Calculated properties

L10 iron platinum (P4/mmm, No. 123) | HSEsol | volume 13.7 Å³ per atom; vs lab value: volume 13.70 Å³/atom (diffraction)